Computed values

LDA run on β-PbO2 (P42/mnm) finished: volume = 14.2 Å³ per atom; vs measured: volume = 13.88 Å³/atom (diffraction)